We ran r²SCAN on a (001) slab of HfCuGe<sub>2</sub> (hafnium copper germanide) (P4/nmm) (outermost layer 2 Ge, subsurface Hf) and found that its work function φ is 5.1 eV.
When the O 1s core level of palmierite-type Ba<sub>3</sub>Nb<sub>2</sub>O<sub>8</sub> is calculated with HSE, the core-level-to-VBM binding energy difference is 526.00 eV.
We ran r2SCAN + SOC on NiPd<sub>4</sub>Au intermetallic (Pmmm) and found that its spin part of the magnetisation is 0.26 T.
We ran r²SCAN on amorphous Cu50Zr29Au11Si10 (remark: a learned potential made the glass) and found that its density ρ is 8.739 g/cm³ and its formation energy per atom is -0.241 eV/atom.
When Zr<sub>2</sub>Ir<sub>3</sub>PtSi<sub>4</sub> (zirconium iridium platinum silicide) (P-4m2) is calculated with r²SCAN, the shortest Ir–Si distance is 2.29 Å, the shortest Pt–Si distance is 2.44 Å and the shortest Zr–Si distance is 3.00 Å.
We ran r²SCAN on Y<sub>2</sub>CdGe<sub>2</sub> (yttrium cadmium germanide) (P4/mbm) and found that its shear modulus G is 52.3 GPa, its E-modulus is 129 GPa, its Poisson's ratio ν is 0.23, its density ρ is 6.47 g/cm³, its bulk modulus is 80.2 GPa and its universal anisotropy is 0.67.
We ran r2SCAN+rVV10 on GaGeAs (Pmn2<sub>1</sub>) and found that its formation energy per atom is -0.3 eV/atom.
When Rh3AsP (I212121) is calculated with r²SCAN, the volume per atom is 15 Å³ per atom.
We ran r²SCAN on an isolated Ba solute atom in RhTe (rhodium telluride) (P6<sub>3</sub>/mmc) (remark: it replaces Te; with a chemical potential of -0.73 eV for the replaced atom) and found that its enthalpy of dissolution of the solute from its elemental form is -0.58 eV.
We ran r2SCAN+rVV10 on TiSnTe4 (P3m1) (+1.5% biaxial strain in the (0001) plane, other dimensions held) and found that its frequency of the lowest Γ-point optical mode (negative values denote imaginary frequencies) is 15.71 cm^-1.
We ran r²SCAN on LiLa(CO<sub>3</sub>)<sub>2</sub> (C2/c) and found that its u<sub>rms</sub>(C) along a at 298 K is 0.081 Å, its r.m.s. amplitude of vibration of carbon parallel to the b axis at 298 K is 0.088 Å, its rms displacement of C along c at 298 K is 0.087 Å, its u<sub>rms</sub>(O) along a at 298 K is 0.107 Å, its r.m.s. amplitude of vibration of oxygen parallel to the b axis at 298 K is 0.108 Å and its rms displacement of O along c at 298 K is 0.116 Å.
We ran r²SCAN on Hf<sub>2</sub>FePtSb<sub>2</sub> (hafnium iron platinum antimonide) (I-42d) and found that its ε<sub>∞</sub> is 17.1, its ionic part of the relative permittivity is 8.78, its index of refraction (n) is 4.13, its birefringence Δn is 0.048, its normal-incidence reflectivity from ε<sub>∞</sub> is 0.372 and its electronic polarizability α<sub>e</sub> is 24.0 Å³ per formula unit.
When the gallium-lanthanum pair (Ga<sub>Zr</sub>–La<sub>Zr</sub>) in m-ZrO<sub>2</sub> is calculated with HSE (remark: the host may rearrange around Ga_Zr–La_Zr(0)), the metastable E(0/-) - E<sub>VBM</sub> is 1.78 eV and the metastable E<sub>CBM</sub> - E(0/-) is 3.43 eV.
When TaSbO4 (Pna21) is measured, the band gap is 3.7 eV (powder, diffuse reflectance). When TaSbO<sub>4</sub> (Pnna) is calculated with GW (G₀W₀@r2SCAN), the calculated lowest direct bandgap is 4.74 eV, the quasiparticle renormalization factor Z at the VBM is 0.77, the QP renormalization factor Z<sub>CBM</sub> is 0.81, the calculated E<sub>g</sub> (with SOC) is 4.59 eV and the calculated smallest direct gap including spin–orbit coupling (SOC) is 4.67 eV.
When the Bi 4f core level of BiGaTeCl4 (I-4) (reference: bismuth, in space group 166) is calculated with r²SCAN, the core-level-to-VBM binding energy difference is 157.24 eV, the shift in binding energy is 0.24 eV, the core-level shift in the initial-state approximation is -0.47 eV and the screening contribution to the core-level shift is 0.71 eV.
As measured, GaS (P63/mmc) has a formation enthalpy of -46.4 kcal/mol (298 K, combustion calorimetry). When GaS (gallium sulfide) (R3m) is calculated with r2SCAN+rVV10, the formation energy per atom is -0.8 eV/atom.
We ran r2SCAN, against HSE06's band edges on an interstitial nitrogen atom (N<sub>i</sub>) in La<sub>4</sub>Ti<sub>3</sub>O<sub>12</sub> (lanthanum titanium oxide) (R-3) and found that its donor transition level below the conduction band minimum is 2.34 eV, its E<sub>A</sub> − E<sub>V</sub> is 2.24 eV and its depth of the defect's deepest level from the nearer band edge is 2.24 eV.
We ran r²SCAN on Ca<sub>2</sub>NbIr<sub>4</sub>Ge<sub>3</sub> (calcium niobium iridium germanide) (P-4m2) (remark: metallic, and in good metals electrons carry most of the heat) and found that its K/G is 2.84, its longitudinal wave velocity is 4.53 km/s, its shear sound velocity is 2.22 km/s, its average sound velocity is 2.49 km/s, its Debye temperature (Θ<sub>D</sub>) is 281 K and its minimum lattice thermal conductivity κ<sub>min</sub> is 0.72 W m-1 K-1.
We ran r²SCAN on Ba<sub>2</sub>Mg<sub>12</sub>Al<sub>5</sub> intermetallic (R-3m) and found that its bulk modulus B is 40 GPa.
We ran HISS on Hf<sub>2</sub>CuIn intermetallic (P4/mmm) and found that its frequency of the lowest Γ-point optical mode (negative values denote imaginary frequencies) is 81.07 cm^-1.
We ran GGA-PBEsol on GaBN<sub>2</sub> (P-4m2) (uniaxial [110] strain of +1%) (remark: doubtful: the result may have an error that comes from the set-up or the analysis) and found that its directional harmonic mean hole mass ⟨1/m<sub>h</sub>*⟩⁻¹ is 0.570 m_e.
We ran r²SCAN on ZrCrSi (zirconium chromium silicide) (Pnma) and found that its Zr phonon band center is 174 cm^-1, its Cr phonon band center is 202 cm^-1 and its Si phonon band center is 317 cm^-1.
We ran r2SCAN+rVV10 on rhombohedral MgAl<sub>2</sub>Se<sub>4</sub>(0001) covered by orthorhombic Ni<sub>3</sub>B(010) (remark: this method failed a lab check: work of separation) and found that its ideal work of separation is 1.09 J m-2.
We ran r2SCAN + SOC on Cs2Ca3(SO4)4 (P21/c) and found that its spin splitting of the valence band is 0.00 meV, its valence-band spin-splitting constant is 0.00 eV Å, its SOC-induced conduction-band spin splitting is 0.00 meV and its CB spin-splitting coefficient α is 0.00 eV Å.
When K<sub>2</sub>AuI<sub>5</sub> (potassium gold iodide) (C2/m) is calculated with HSE, the unit-cell edge length a is 10.58 Å, the cell length b is 9.390 Å, the cell length c is 8.360 Å, the density ρ is 4.217 g/cm³, the average nearest-neighbor distance is 2.970 Å and the cell angle beta (conventional cell) is 120.4 degrees.
When ZrAuAl<sub>2</sub> intermetallic (P4/mmm) is calculated with DFT-LDA, the average DOS within approximately ±0.2 eV of the Fermi level is 0.388 states/eV per atom and the average v<sub>F</sub> is 6.165 10⁵ m/s.
We ran r2SCAN+rVV10 with HSE06 band edges on Nb on W's site in W3Te2Se4 (P-6m2) (site 2h at 1/3 2/3 0.33, in the growth that favours it most) and found that its defect formation enthalpy with the Fermi energy at midgap is -0.46 eV.
When RhPt<sub>2</sub>B (rhodium platinum boride) (Cm) is calculated with r²SCAN, the interband contribution to ε<sub>2</sub> at 3 eV is 12 and the interband contribution to ε<sub>2</sub> at 5 eV is 7.2.
We ran r²SCAN on Zn5Se3STe (Cm) (+2% biaxial strain in the (001) plane) and found that its static relative permittivity is 10.
When Sr<sub>2</sub>MnNbO<sub>6</sub> (strontium manganese niobium oxide) (I4/m) is calculated with r²SCAN, the shortest Mn–O distance is 1.88 Å, the shortest Nb–O distance is 1.97 Å and the shortest Sr–O distance is 2.61 Å.
We ran r²SCAN on Cs<sub>7</sub>Rb<sub>2</sub>AuO (cesium rubidium gold oxide) (Cmcm) (wavelength: 633, thickness: 10) and found that its smallest eigenvalue of the plasma frequency tensor is 1.56 eV, its ω<sub>p</sub>,mid/ω<sub>p</sub>,max (principal values) is 0.93, its optical transmission window width above the lowest-energy plasmon is 0.00 eV, its R at 633 nm is 32 %, its quasi-static Q<sub>LSPR</sub> (−ε<sub>1</sub>/ε<sub>2</sub>) at 633 nm is 0.54 and its CIELAB lightness is 50.
When TiAu<sub>2</sub> intermetallic (I4/mmm) (nonmagnetic calculation) is calculated with r²SCAN, the formation energy per atom is -0.5 eV/atom.